We ran r²SCAN with HSE06 band edges on a substitutional C impurity at the P site in magnesium germanium diphosphide (MgGeP₂) [I4̄2d] (in the growth that favours it most) and found that its defect formation energy at the valence band maximum (q = +2) is 3.67 eV, its defect formation energy at the valence band maximum (q = +1) is 3.73 eV, its defect formation energy at the valence band maximum (q = 0) is 3.06 eV and its defect formation energy at the valence band maximum (q = -1) is 3.42 eV. We ran r²SCAN+rVV10 on CuBTe₂ [I4̄2d] and found that its average volume per atom is 21.4 Å³/atom. When Ce₂PS [I4₁/amd] is calculated with r2SCAN, the average Bader charge of Ce is 1.63 e, the average Bader charge of P is -1.80 e and the average Bader charge of S is -1.46 e. We ran r²SCAN + SOC on CaPtGeO6 [P-31c] and found that its m_L(Pt) with spins along the c direction is 0.069 μ_B, its m_L(O) with spins along the c direction is 0.011 μ_B, its orbital magnetic moment of platinum with spins along [1 1̄ 0] is 0.118 μ_B and its orbital magnetic moment of oxygen with spins along [1 1̄ 0] is 0.013 μ_B. When a substitutional Si impurity at the B site in Ag₂GaBO₄ [I4̄] (in equilibrium with the phases into which the crystal would decompose) is calculated with r²SCAN with HSE06 band edges (remark: further charges may be stable), the ΔH_f (E_F = E_VBM + E_g/2) is 0.10 eV. When Ba(PF6)F [P-1] is calculated with r2SCAN, the Ba root mean square displacement (1D RMSD) at 0 K is 0.041 Å, the P root mean square displacement (1D RMSD) at 0 K is 0.047 Å and the F root mean square displacement (1D RMSD) at 0 K is 0.069 Å. Experiment gives C4H4O2 (P21) a = 7.887, b = 7.121, c = 3.937 Å (single crystal, single-crystal X-ray diffraction, on the paper's own axes). We ran HSE06+D3 on C4H4O2 [P21] and found that its lattice parameter a is 3.857 Å, its b lattice parameter is 7.068 Å, its lattice parameter c is 7.631 Å, its D_calc is 1.369 g cm⁻³, its avg. NN distance r_NN is 1.124 Å and its conventional unit cell angle β is 101.3 deg. Experiment gives MnSb2O6 (P321) a band gap of 1.78 eV (nanostructure, photoacoustic spectroscopy). When rosiaite-type manganese(II) antimonate is calculated with HSE06, the theoretical smallest direct gap is 2.91 eV. When the Ti-Rh-Ga compound TiRh₆Ga [P4/mmm] is calculated with r2SCAN, the density of states at the Fermi level is 0.76 per eV per atom. We ran r²SCAN with HSE06 band edges on an O monovacancy in bismuth tetroxide (BiO₂) [C2/c] (site 8f at 0.09 0.08 0.98, in equilibrium with the phases into which the crystal would decompose) (remark: further charges may be stable) and found that its defect formation energy at the valence band maximum (q = +2) is -1.71 eV, its defect formation energy at the valence band maximum (q = +1) is -0.32 eV, its defect formation energy at the valence band maximum (q = 0) is 1.04 eV, its defect formation energy at the valence band maximum (q = -1) is 3.31 eV and its defect formation energy at the valence band maximum (q = -2) is 5.21 eV. We ran HSE06 on GaCr₅Se₈ (gallium chromium selenide) [F4̄3m] and found that its theoretical E_g is 0.00 eV. We ran r2SCAN on the V-Zn compound V₅Zn [Cmmm] and found that its electric field gradient V_zz at Zn is 2.74 ×10²¹ V/m², its asymmetry parameter of the electric field gradient at Zn is 0.82, its magnitude of the Zn quadrupole coupling constant is 8.08 MHz and its position of the highest-frequency peak in the zinc NQR spectrum is 2.20 MHz.